DFT results

Formula & Symmetry & System & experiment & Theory & Remark & Result \\
\hline
Au$_2$MnAl & Fm-3m & - & saturation magnetisation 0.406 T (0 K) & r²SCAN & - & largest atomic moment 4.10 μB; magnetisation 0.75 T; size of the spin polarisation at Fermi level 31 %; lead of parallel spins over the best other order 5 meV per magnetic atom \\
BiGaN$_2$ & P-4m2 & - & - & PET-MAD-S 1.6 (machine-learned potential) & without LO-TO splitting & highest zone-center phonon 535 cm-1 \\
TiCuAl$_2$ & P-6m2 & - & - & EAM (force field) & - & volume 16.0 Å³/atom \\
ordered EuBr$_{0.5}$Cl$_{1.5}$ & Pmn2$_1$ & - & - & GGA-PBE & - & largest atomic moment 6.87 μB; magnetisation 1.01 T; lead of parallel spins over the best other order 1 meV per magnetic atom \\
CsBr$_2$F & P4/mmm & - & - & GGA-PBEsol & - & volume 32.4 Å³/atom \\
Pd$_2$Hg & Immm & - & - & r2SCAN+rVV10 & - & density 14.04 g/cm³; cohesive energy 3.42 eV/atom; states at Fermi level 0.366 per eV per atom \\
Be$_4$B$_6$O$_{12}$Te & I-43m & - & - & r²SCAN & - & formation energy -2.53 eV/atom \\
KMo$_3$Se$_3$ & P6$_3$/m & - & - & r2SCAN+rVV10 & - & formation energy -0.83 eV/atom \\
AgSnCl$_3$ & R3c & - & - & r2SCAN, of the electrons alone, at long wavelengths & - & birefringence 0.096; refractive index 2.032 \\
ordered AlSe$_{0.5}$S$_{0.5}$ & R3m & 2D slab, 1 layer & - & PBEsol+D3 & - & cleavage energy 0.28 J/m2 \\
rocksalt CsF & - & at 4 GPa & CsF (rocksalt, Fm-3m) at ambient pressure: band gap 9.9 eV & GW (G0W0 from PBE) & - & computed band gap 8.30 eV \\
RuNi & R-3m & - & - & r²SCAN & without LO-TO splitting & highest zone-center phonon 237 cm-1 \\
B1 PbS & - & started as rocksalt & volume 26.15 Å³/atom (diffraction) & PET-OMat-S (machine-learned potential) & - & volume 27.0 Å³/atom \\
LaCo$_2$Ge$_2$ & I4/mmm & - & - & r²SCAN & - & largest atomic moment 1.15 μB; magnetisation 0.00 T; size of the spin polarisation at Fermi level 0.0 %; lead of parallel spins over the best other order -26 meV per magnetic atom \\
Hf$_2$V$_3$Cr & R-3m & - & - & GGA-PBE & - & magnetic moment 0.00 μB/atom \\
Zn2CoWO6 & R3 & - & - & r2SCAN+U & - & largest atomic moment 2.60 μB; magnetisation 0.00 T; lead of parallel spins over the best other order -4 meV per magnetic atom \\